Simulation summary

With r2SCAN meta-GGA, we obtain for B₂GeMnO₆ (space group R3̄, no. 148) (AFM stacking of FM (101̄0) layers) an atomic volume of 9.2 Å3/atom.

Calculations on SrCu2Al2 (space group P4/nmm) with r2SCAN meta-GGA yield an atomic volume of 19.2 Å3/atom.

With vdW-DF2, we obtain for Mg3Te2Se (space group Immm) an atomic volume of 26.4 Å3/atom.

Calculations on BeTe (space group F-43m) (+1.5% uniaxial strain along [001]) with TM yield an atomic volume of 22.1 Å3/atom.

With PET-OMAD-S (machine-learned potential), we obtain for iridium boride (IrB₂) (space group Pmmn, no. 59) an atomic volume of 9.3 Å3/atom.

Calculations on antiperovskite Co₃InN with r2SCAN meta-GGA yield an atomic volume of 11.1 Å3/atom.

Calculations on the Hf-Au-Cd compound HfAuCd₂ (space group F4̄3m, no. 216) with GGA-PBEsol yield an atomic volume of 18.9 Å3/atom.

With rVV10, we obtain for C₆H₉N₅Pd (space group P1̄, no. 2) (at a pressure of 8 GPa) an atomic volume of 7.8 Å3/atom. In the lab, C6H9N5Pd (P-1) at ambient pressure shows a volume of 10.02 Å³/atom (150 K, diffraction).